Volume, by material and method

C3H7CdCl2NO2 (Pna21): calculated: r2SCAN+rVV10 10.58 Å³/atom | expt.: 11.19 Å³/atom (293 K, diffraction)
UMn4Al8 (I4/mmm): calculated: r2SCAN 15.58 Å³/atom; MACE-MPA-0 (machine-learned potential) 14.97 Å³/atom | expt.: 15.17 Å³/atom (diffraction)
SrZrSi2O7 (P21/c): calculated: PBE0 13.4 Å³/atom; r2SCAN 13.39 Å³/atom; r2SCAN+rVV10 13.25 Å³/atom | expt.: 13.28 Å³/atom (295 K, diffraction)
Sc5Pb3 (P63/mcm): calculated: PBE 24.6 Å³/atom; PBE0 24.09 Å³/atom; r2SCAN 24.25 Å³/atom | expt.: 23.90 Å³/atom (diffraction)
Cs2MoS4 (Pnma): calculated: r2SCAN 34.32 Å³/atom; r2SCAN+rVV10 32.71 Å³/atom | expt.: 33.24 Å³/atom (diffraction)
TlH5P2O8 (C2/c): calculated: r2SCAN+rVV10 11.11 Å³/atom; r2SCAN 11.63 Å³/atom | expt.: 11.78 Å³/atom (diffraction)
Cs2Cu3ZrF12 (R-3m): calculated: HSE06 17.4 Å³/atom; r2SCAN 16.81 Å³/atom; PBE 17.83 Å³/atom | expt.: 16.79 Å³/atom (292 K, diffraction)
güggenite (Cu2MgO3): calculated: LDA 9.327 Å³/atom; HSE06 10.07 Å³/atom; PBEsol 9.929 Å³/atom | expt.: 9.94 Å³/atom (diffraction)
GdSi (Pnma): calculated: r2SCAN 22.3 Å³/atom; LDA 21.01 Å³/atom; PBE 22.34 Å³/atom | expt.: 22.12 Å³/atom (diffraction)
C6HOF5 (P21/c): calculated: r2SCAN+rVV10 10.76 Å³/atom | expt.: 12.02 Å³/atom (269 K, diffraction)
Bi2PdO4 (I4cm): calculated: r2SCAN 16.52 Å³/atom | expt.: 15.69 Å³/atom (diffraction)
Na2Nb4O11 (Cc): calculated: r2SCAN 12.16 Å³/atom | expt.: 12.04 Å³/atom (300 K, diffraction)
Nd3Pt7Sb4 (C2/m): calculated: r2SCAN 20.9 Å³/atom | expt.: 20.31 Å³/atom (diffraction)
FeSi2 (P4/mmm): calculated: LDA 12.01 Å³/atom; HSE06 12.01 Å³/atom; PBEsol 12.19 Å³/atom | expt.: 12.88 Å³/atom (diffraction); 12.47 Å³/atom (diffraction)
C14H24Si2 (C2/m): calculated: LDA 8.774 Å³/atom; MACE-MPA-0+D3(BJ) (machine-learned potential) 10.45 Å³/atom; PET-OMAD-S+D3(BJ) (machine-learned potential) 9.106 Å³/atom | expt.: 10.27 Å³/atom (173 K, diffraction)
β-CoSO4: calculated: r2SCAN+U+rVV10 11.23 Å³/atom; r2SCAN+U 11.43 Å³/atom; r2SCANh 11.3 Å³/atom | expt.: 11.45 Å³/atom (diffraction)